Calculations on monoclinic AlCu2Ni [P2/m] with PET-OMAD-S (machine-learned potential) (remark: without LO-TO splitting) yield a highest phonon wavenumber at q = 0 (without LO–TO splitting) of 336 1/cm.
Calculations on sulvanite NbCu3Te4 with PBEsol (remark: without LO-TO splitting) yield a highest phonon wavenumber at q = 0 (without LO–TO splitting) of 261 1/cm.
With PET-OMat-S (machine-learned potential), we obtain for trigonal Al3NiAg [P3m1] (remark: without LO-TO splitting) a highest phonon wavenumber at q = 0 (without LO–TO splitting) of 353 1/cm.
With PET-OMAD-S (machine-learned potential), we obtain for tetragonal Zn2CdSe3 [I-4m2] (remark: without LO-TO splitting) a highest phonon wavenumber at q = 0 (without LO–TO splitting) of 215 1/cm.
Calculations on wurtzite boron arsenide [P63mc] with PET-OMAD-S (machine-learned potential) (remark: without LO-TO splitting) yield a highest phonon wavenumber at q = 0 (without LO–TO splitting) of 693 1/cm. In the lab, BAs (zinc blende, F-43m) shows a highest zone-centre phonon of 697.7 cm⁻¹ (single crystal, Raman spectroscopy).
Calculations on orthorhombic GaOBr (gallium oxybromide) [Pmmn] with r2SCAN+rVV10 (remark: without LO-TO splitting) yield a highest phonon wavenumber at q = 0 (without LO–TO splitting) of 727 1/cm.
With LDA, we obtain for rhombohedral NbBiC2 [R3m] (remark: without LO-TO splitting) a highest phonon wavenumber at q = 0 (without LO–TO splitting) of 726 1/cm.
With PBEsol, we obtain for tetragonal PdHf2 [I4/mmm] (-0.5% biaxial strain in the (001) plane) (remark: without LO-TO splitting) a highest phonon wavenumber at q = 0 (without LO–TO splitting) of 173 1/cm.
With r²SCAN, we obtain for orthorhombic SbF3 (antimony trifluoride) [Aea2] (remark: without LO-TO splitting) a highest phonon wavenumber at q = 0 (without LO–TO splitting) of 586 1/cm.
Calculations on tetragonal AlAgRuTa [I-4m2] with PBEsol (remark: without LO-TO splitting) yield a highest phonon wavenumber at q = 0 (without LO–TO splitting) of 281 1/cm.
Calculations on cubic PbCa3F8 [Pm-3m] with HSE06 (remark: without LO-TO splitting) yield a highest phonon wavenumber at q = 0 (without LO–TO splitting) of 394 1/cm.
With r²SCAN, we obtain for trigonal CuAuInSb [P3m1] (remark: without LO-TO splitting) a highest phonon wavenumber at q = 0 (without LO–TO splitting) of 200 1/cm.
With LDA, we obtain for trigonal ordered Mg0.5Zn0.5O [P3m1] (remark: without LO-TO splitting) a highest phonon wavenumber at q = 0 (without LO–TO splitting) of 557 1/cm.
Calculations on LiAcSbH [P3m1] with HSE06 (remark: without LO-TO splitting) yield a highest phonon wavenumber at q = 0 (without LO–TO splitting) of 754 1/cm.
Calculations on tetragonal Al5Mo3 [P4/mmm] with PET-OMat-S (machine-learned potential) (remark: without LO-TO splitting) yield a highest phonon wavenumber at q = 0 (without LO–TO splitting) of 365 1/cm.
With GFN1-xTB (tight binding), we obtain for α-titanium [P63/mmc] (at 10 GPa) (remark: without LO-TO splitting) a highest phonon wavenumber at q = 0 (without LO–TO splitting) of 328 1/cm.
Calculations on rock-salt NbC [Fm-3m] with PBEsol (remark: without LO-TO splitting) yield a highest phonon wavenumber at q = 0 (without LO–TO splitting) of 542 1/cm. In the lab, it shows a zone-centre TO phonon of 17 THz, or 567 cm⁻¹ (zone-centre optical mode, TO and LO not distinguished).
With EAM (force field), we obtain for monoclinic Al2CuPt [P2/m] (remark: doubtful: it relaxed to a cell whose proportions differ from the given one's by over 8%; without LO-TO splitting) a highest phonon wavenumber at q = 0 (without LO–TO splitting) of 349 1/cm.
With PET-OMAD-S (machine-learned potential), we obtain for tetragonal platinum(II) sulfide (remark: without LO-TO splitting) a highest phonon wavenumber at q = 0 (without LO–TO splitting) of 461 1/cm.
With PET-OMat-S (machine-learned potential), we obtain for B2 ZnAu (remark: without LO-TO splitting) a highest phonon wavenumber at q = 0 (without LO–TO splitting) of 129 1/cm.
Calculations on cubic perovskite CsCdF3 [Pm-3m] with PBEsol (remark: without LO-TO splitting) yield a highest phonon wavenumber at q = 0 (without LO–TO splitting) of 381 1/cm.
With PET-OMAD-S (machine-learned potential), we obtain for B1 calcium sulfide (at 3 GPa) (remark: without LO-TO splitting) a highest phonon wavenumber at q = 0 (without LO–TO splitting) of 253 1/cm. In experiments on CaS (Fm-3m) at ambient pressure, the highest zone-centre phonon is 229 cm⁻¹ (single crystal, infrared reflection).
With PET-MAD-S 1.6 (machine-learned potential), we obtain for L11 CuPt (+3% biaxial strain in the (0001) plane, other dimensions held) (remark: without LO-TO splitting) a highest phonon wavenumber at q = 0 (without LO–TO splitting) of 222 1/cm.
Calculations on cubic Ga3Li [Pm-3m] with PET-OMAD-S (machine-learned potential) (remark: without LO-TO splitting) yield a highest phonon wavenumber at q = 0 (without LO–TO splitting) of 329 1/cm.